Calculations on zinc-blende ZnS in #216 with r²SCAN yield a theoretical bandgap energy of 2.79 eV. In experiments on it, the band gap is 3.6 eV (sphalerite).
With r²SCAN, we obtain for Ruddlesden-Popper Sr2TiO4 (ε_[001] = -1%, uniaxial) a theoretical bandgap energy of 2.42 eV. When unstrained Sr2TiO4 (K2MgF4-type layered perovskite, I4/mmm) is measured, the band gap is 3.46 eV (powder, diffuse reflectance spectroscopy).
With HSE, we obtain for SnMoO4 in #198 a theoretical bandgap energy of 3.96 eV.
With HSE, we obtain for Cs2Se2 in #55 a theoretical bandgap energy of 2.27 eV.
With HSE, we obtain for CsCrSbO6 in #11 a theoretical bandgap energy of 3.55 eV.
Calculations on CrFeNiZn in P4mm with r²SCAN yield a theoretical bandgap energy of 0.00 eV.
Calculations on Al2AsP in #115 with GGA-PBE yield a theoretical bandgap energy of 1.24 eV.
Calculations on chlorargyrite (AgCl) with HSE yield a theoretical bandgap energy of 2.43 eV. When it is measured, the band gap is 3.2 eV (indirect).
With GGA-PBE, we obtain for K3Sb4As3 in P-3 a theoretical bandgap energy of 1.33 eV.
Calculations on K3TlO2 in #115 with HSE yield a theoretical bandgap energy of 1.63 eV.
With HSE, we obtain for MgIn2Te4 in #111 a theoretical bandgap energy of 1.62 eV.
Calculations on antifluorite Na2Se with PBE0@PBE yield a theoretical bandgap energy of 3.62 eV.
With r²SCAN+rVV10, we obtain for KSn2SbTe4 in P2/m (no spin) a theoretical bandgap energy of 0.00 eV.
Calculations on Li3Ag3Sn2 in #25 (-1% (001) biaxial strain) with GGA-PBE yield a theoretical bandgap energy of 0.00 eV.
With HSE, we obtain for Rb2AlH5 in #123 a theoretical bandgap energy of 3.24 eV.
Calculations on Li3AlF6 in R3 with HSE yield a theoretical bandgap energy of 10.94 eV.
Calculations on Y3Cl7 in #156 with HSE yield a theoretical bandgap energy of 1.41 eV.
With revPBE, we obtain for rock-salt NbC in Fm-3m (+1.6% biaxial strain in the (001) plane) a theoretical bandgap energy of 0.00 eV. In experiments on unstrained NbC (Fm-3m), the band gap is 0 eV (a metal, no gap).
Calculations on Pt2TiS6 in #162 with r²SCAN+rVV10 yield a theoretical bandgap energy of 0.67 eV.
Calculations on Pd3Se8 in #148 with r²SCAN yield a theoretical bandgap energy of 0.00 eV.
Calculations on ZB GaAs (strained +1.5% in shear between [110] and [001]) with LDA (VWN) (remark: doubtful: the gap is so narrow that the bands may be crossed or inverted) yield a theoretical bandgap energy of 0.09 eV. In the lab, unstrained GaAs (cubic, F-43m) shows a band gap of 1.42 eV (direct).
Calculations on layered LiRhO2 in #166 ((0001) in-plane biaxial strain of -3%, no out-of-plane cell relaxation) with LDA yield a theoretical bandgap energy of 1.41 eV.
With HSEsol, we obtain for NaBeAs in #62 a theoretical bandgap energy of 2.05 eV.
Calculations on K3VO4 in I-42m with r²SCAN yield a theoretical bandgap energy of 4.23 eV.